DFT results

cubic MgRhZn4 (F-43m, cubic) by DFT-r2SCAN → volume per atom 14.2 Å3/atom
triclinic Hf2Ta4Rh7Sb6As (1-32) surface (P1, triclinic) by DFT-r2SCAN (remark: may be polar) → surface energy γ 1.79 J/m2
orthorhombic KNbS3 (Amm2, orthorhombic), [001] axis strained uniaxially by -2.4% by DFT-PBEsol → lattice parameter a 4.684 Å, lattice parameter b 6.912 Å, unit cell dimension c 7.002 Å, density ρ 3.343 g/cm3, avg. NN distance rNN 2.475 Å, longest Nb bond length in the first coordination shell 2.428 Å
K2Ni2(SO4)3 (P213) by r²SCAN+U → average self-force constant of K 30 N/m, average self-force constant of Ni 180 N/m, average self-force constant of S 1251 N/m, average self-force constant of O 371 N/m
trigonal AgPdV2S4 (P-3m1, trigonal) by DFT-r2SCAN → largest magnetic moment from the spin density integrated over an atomic sphere 0.50 μB
tetragonal ThIr2Si2 (112) surface (P4/nmm, tetragonal) by DFT-r2SCAN → work function 4.06 eV
NaTl2 (I4/mmm) by DFT-r2SCAN → bare intraband plasma frequency ħω_p 5.75 eV, smallest eigenvalue of the unscreened plasma frequency tensor 5.08 eV, lowest plasmon frequency 9.68 eV, −Re(ε)/Im(ε) at a wavelength of 633 nm 0.35, solar absorptance αs (opaque) 31 %, visible light transmittance of a 10 nm film 17 %
monoclinic BaBiO3 (C2/m) by BLYP → density of states N(E) averaged over approximately EF ± 0.2 eV 0.144 states/eV per atom
monoclinic CuSeO4 (C2/c, monoclinic) by DFT-r2SCAN → shear modulus 17.3 GPa, Young's modulus 42.0 GPa, Poisson's ratio (μ) 0.22, density ρ 4.00 g/cm3, bulk modulus −V(∂P/∂V) 21.4 GPa, A^U 6.0
La2Co2Zn2C (C2/m) by DFT-r2SCAN → D(EF) 0.51 per eV per atom
ScSnMoO6 (P42nm) by r²SCAN+U → shear modulus 99.3 GPa, Young's modulus 258 GPa, Poisson's ratio (μ) 0.30, density ρ 5.57 g/cm3, bulk modulus −V(∂P/∂V) 211 GPa, A^U 1.3
tetragonal Ba2ScAsS5O (I4mm, tetragonal) by SCAN → density of states N(E) averaged over approximately EF ± 0.4 eV 0.444 states/eV per atom
BaCu2As2 (P4/nmm), +2.4% shear strain between [001] and [100] by DFT (LDA) → density of states N(E) averaged over approximately EF ± 0.2 eV 0.368 states/eV per atom, strain energy 2.327 meV/atom, shear stress 1.617 GPa
NbCo4Ge3 (I4/mmm) by DFT-r2SCAN (remark: doubtful: it relaxed to a cell whose proportions differ from the given one's by over 8%) → C13 155.1 GPa, C33 271.8 GPa, C44 33.66 GPa, maximum local spin moment 1.234 μB, ν_VRH 0.383, polycrystalline P-wave velocity 5.266 km s⁻¹
SrCdMn2Cl8 (P2/m) by r²SCAN+U+rVV10 → EFG Vzz (Mn) 1.27 ×10²¹ V/m², EFG asymmetry parameter η at the Mn site 0.23, magnitude of the Mn quadrupole coupling constant 10.1 MHz, highest-frequency Mn NQR line 3.01 MHz
hexagonal CdS, hexagonal wurtzite as starting point by DFT-PBEsol (remark: doubtful) → static dielectric constant κ 9.6 [experiment: static permittivity = 10]
tetragonal Ca2AgZn4Si3 (P-4m2, tetragonal) by DFT-r2SCAN → D(EF) 0.23 per eV per atom
trigonal Rb2Gd2Te3S (P3m1, trigonal) by r²SCAN+rVV10 → conduction-band density-of-states effective mass 1.1 m₀, effective density of states in the conduction band at room temperature 2.8e+19 cm^-3, energy of the next same-spin conduction band above the lowest conduction band 0.00 eV, hole mass 0.68 m₀, DOS effective mass m*_DOS (holes) 1.6 m₀, hole effective density of states (Nv) at room temperature 5.1e+19 cm^-3
CoTaS4 (Pmn21) by r²SCAN+rVV10 → volume per atom 18.4 Å3/atom
tetragonal Hg2CdZnS4 (I-42m, tetragonal), mobile holes (h⁺) by r²SCAN + spin-orbit coupling (remark: The undoped crystal's own electrons and holes change the coefficient by 10 μV/K or more up to 10¹⁸ per cm³ at 900 K, and the second set's often at heavier doping and lower temperature too. Those values hang on the gap, and on giving electrons and holes the same relaxation time. r2SCAN usually makes a gap too narrow. HSE06 gives these bands a gap of 1.38 eV) → largest ratio of power factor to scattering time at room temperature with a thermopower of at least 100 μV/K in magnitude 13 ×10¹⁰ W/(m K² s)
wurtzite ZnO (P6_3mc, hexagonal) by MACE-MPA-0 (machine-learned potential) → maximum phonon frequency at Γ (simulation cell) 506.8 cm^-1
orthorhombic In2GaAlN4 (Amm2, orthorhombic), [100] axis strained uniaxially by +0.5% by AK13 → median photon energy of the optical transitions 7.208 eV
tetragonal Zn3BeN2O (P4/mmm, tetragonal) by SCAN → density of states N(E) averaged over approximately EF ± 0.2 eV 0.045 states/eV per atom
NiAs-type PtSn (P63/mmc) by MACE-MPA-0 (machine-learned potential) → volume per atom 20.9 Å3/atom [experiment: volume = 19.78 Å³/atom (diffraction)]